DFT results

Q: What does r2SCAN+U give for triclinic V₅O₉ (space group P1)?
A: The effective hole mass along a direction 11 degrees from the crystallographic b axis is 1.6 m0 and the effective mass of holes at 7° to the a-axis is 2.8 m0.

Task: estimate the r²SCAN result for rhombohedral SrRhCu₂ (space group R3̄m).
Answer: electric field gradient Vzz at Sr -8.26 ×10²¹ V/m², asymmetry parameter of the electric field gradient at Sr 0.00, absolute value of eQV_zz/h at the strontium nucleus 60.9 MHz, highest pure quadrupole resonance frequency of strontium 10.2 MHz, electric field gradient Vzz at Rh 0.88 ×10²¹ V/m² and asymmetry parameter of the electric field gradient at Rh 0.00

Task: estimate the GGA-PBEsol result for monoclinic Au₂Al₂GeO₆ (space group C2/m) (using the Ag₂Al₂GeO₆ cell parameters).
Answer: mean nearest-neighbor separation 2.003 Å and mean distance d_avg of the 4 nearest atoms from the Au site 2.492 Å

Q: What does r²SCAN give for tetragonal YAgOTe (space group P4/nmm) (absolute temperature 300 K)?
A: The phonon frequency below which 50% of the heat is carried for a grain size of 100 nm is 138 cm⁻¹ and the phonon frequency below which 90% of the heat is carried for a grain size of 100 nm is 416 cm⁻¹.

Task: estimate the rev-vdW-DF2 result for orthorhombic beryllium dihydride (BeH₂) (space group Cmce).
Answer: net magnetic moment μ 0.0 μB per atom

Q: What does HSE give for a neutral arsenic vacancy (site 7 of 7) in monoclinic Ga₄Al₄As₇Sb (space group Cm) (simulation box of 32 atoms)?
A: The calculated energy gap between occupied and unoccupied states is 0.000 eV.

Task: estimate the r2SCAN+SOC result for n-type conduction in orthorhombic strontium metavanadate (SrV₂O₆) (space group Pnma) (remark: The electrons are so heavy that they may hop rather than move in bands, which the calculation assumes).
Answer: 600 K Seebeck coefficient when doped to 1e+18 carriers per cubic centimeter -875 μV/K, 600 K Seebeck coefficient when doped to 1e+19 carriers per cubic centimeter -677 μV/K, 600 K Seebeck coefficient when doped to 1e+20 carriers per cubic centimeter -478 μV/K and 600 K Seebeck coefficient when doped to 1e+21 carriers per cubic centimeter -279 μV/K

Q: What does r2SCAN+rVV10 give for monoclinic C₇H₁₄BiNO₂S₂ (space group P2₁)?
A: The conduction-band effective mass is 4.60 m0.

Q: What does r2SCAN+rVV10 give for K3Ag2Cl6 (space group I4/mmm)?
A: The ΔHf is -1.5 eV per atom.

Task: estimate the r2SCAN+rVV10 result for bcc Mo(110) on cubic GaP(110).
Answer: minimum interfacial distance 2.39 Å and interfacial dipole energy 0.20 eV

Q: What does r²SCAN give for orthorhombic V₆Cr₅Ir (space group Immm)?
A: The volumetric mass density is 8.15 g/cm³.

Task: estimate the r²SCAN result for a (011) slab of orthorhombic calcium diazide (Ca(N₃)₂) (space group Fddd) (outermost layer N, subsurface N, N and Ca).
Answer: occupied surface-state energy relative to the VBM 0.18 eV and directionally averaged tensile surface stress 0.8 N/m

Q: What does GFN1-xTB (tight binding) give for Pb4SSe2Te (space group Cccm)?
A: The average volume per atom is 26 Å^3/atom.

Task: estimate the HSE result for monoclinic Sc₅MoN₆ (space group C2/m).
Answer: largest principal hole effective mass 2.1 m0, effective hole mass for density of states calculations 2.3 m0 and valence band effective density of states Nv at room temperature 8.6e+19 cm⁻³

Q: What does r²SCAN give for cubic Lu₃Sc₂Ga₃O₁₂ (space group Ia3̄d)?
A: The ΔHf is -3.2 eV per atom.

Task: estimate the r2SCAN+rVV10 result for AlB2-type YSi₂(101̄1) on tetragonal V₃B₂(100).
Answer: work of separation (WoS) 3.96 J/m^2, minimum interfacial distance 2.03 Å and Φ(film) − Φ(substrate) -0.104 eV

Task: estimate the PBEsol+DMFT result for Ca2MnO3 (space group Immm) (+2.4% uniaxial strain along [010]).
Answer: largest screened d-shell local moment in the paramagnetic phase 4.864 Bohr magnetons and maximum short-time (τ = 0) d-shell moment 4.877 Bohr magnetons

Task: estimate the MS-B86bl result for PdNi4Cu4 (space group I4/mmm).
Answer: electronic DOS in a window of about ±0.2 eV centered on the Fermi energy 0.690 states/eV per atom, spin polarization near EF -47.48 % and largest on-site spin moment 0.525 Bohr magnetons

Q: What does HSE give for perovskite magnesium metagermanate (space group Pnma)?
A: The calculated energy gap is 5.0 eV.
As measured, MgGeO3 (Pbca) has an optical gap of 5.68 eV (polycrystal, 295 K, diffuse reflectance).

Q: What does HSE give for triclinic In₁₇AlMo₃O₃₆ (space group P1)?
A: The calculated energy gap is 3.7 eV.

Q: What does r²SCAN give for orthorhombic KFeOS (space group Cmcm)?
A: The highest magnetic moment on any atom is 3.32 Bohr magnetons, the volume magnetization μ0M is 0.00 T and the ferromagnetic stabilization energy relative to the lowest competing magnetic order is -504 meV per magnetic atom.

Task: estimate the r²SCAN result for Ni3AlB (space group P63/mmc).
Answer: ΔHf -0.4 eV per atom

Q: What does r2SCAN+U give for trigonal MnInMoF₆ (space group P3̄1c) (remark: without LO-TO splitting)?
A: The ω_max(Γ) is 494 cm⁻¹.

Q: What does r²SCAN give for cubic Rb₂AuBr (space group Fm3̄m)?
A: The wavenumber of the lowest-lying optical phonon at the Brillouin zone centre (negative if imaginary) is 55.13 cm⁻¹.